Simulation summary

At the r2SCAN+U level, Na3CoIn3O8 (R-3m) shows an energy above hull of 51 meV/atom and a density of 5.32 g/cm³.
According to r2SCAN with HSE06 band edges, a Ti self-interstitial in TiCu₂Se₃ (No. 12) (in the growth that favours it most) (remark: further charges may be stable) has a formation energy with Fermi level in mid gap of 1.68 eV.
According to r2SCAN+SOC, negative charge carriers (e⁻) in CaBa₂TeO₆ (No. 225) has a highest power factor over relaxation time (with a coefficient of at least 100 microvolt per K, 600 K) of 7.5 ×10¹⁰ W/(m K² s) and a highest power factor over relaxation time (with a coefficient of at least 100 microvolt per K, 900 K) of 15 ×10¹⁰ W/(m K² s).
At the r²SCAN level, SnTiRu₂ (No. 123) shows a states at the Fermi level per eV per atom of its element (Ru 4d) of 0.011, a states at the Fermi level per eV per atom of its element (Ti 3d) of 0.048, a states at the Fermi level per eV per atom of its element (Sn 5s) of 0.00 and a states at the Fermi level per eV per atom of its element (Sn 5p) of 0.001.
At the r²SCAN level, Sc₂PdK₃O₆ (No. 12) shows an energy above hull of 51 meV/atom, a cohesive energy of 4.95 eV/atom and a density of 4.18 g/cm³.
According to OFR2, Al₃RuW₂ (No. 166) has a density of states within about 0.2 eV of the Fermi level of 0.503 states/eV per atom.
At the r²SCAN level, SnZn₄Au₃Ba₂ (No. 115) shows a mean Bader charge (Ba) of 1.31 e, a mean Bader charge (Au) of -1.01 e, a mean Bader charge (Zn) of 0.17 e and a mean Bader charge (Sn) of -0.26 e.
According to r²SCAN, LiSi₂O₃N (No. 7) has a density of 2.66 g/cm³, an energy above competing phases of 88 meV/atom and a cohesive energy of 5.85 eV/atom.
According to GGA-PBEsol, NbSi (No. 62) has a density of states within about 0.2 eV of the Fermi level of 0.558 states/eV per atom.
At the r²SCAN level, Ir₄Ti₃HfGeSb₃ (No. 215) shows a density of 11.03 g/cm³, an energy above competing phases of 39 meV/atom, a cohesive energy of 5.92 eV/atom and a states at Fermi level of 0.68 per eV per atom.
At the r²SCAN level, GaCrSc₂C (No. 123) shows a mean interband ε2 from 800 to 2500 nm of 16.
At the r2SCAN+rVV10 level, NiSe₂ (No. 164) shows a volume of 18.0 Å³/atom. In experiments on NiSe2 (Pa-3), the volume is 17.65 Å³/atom (diffraction).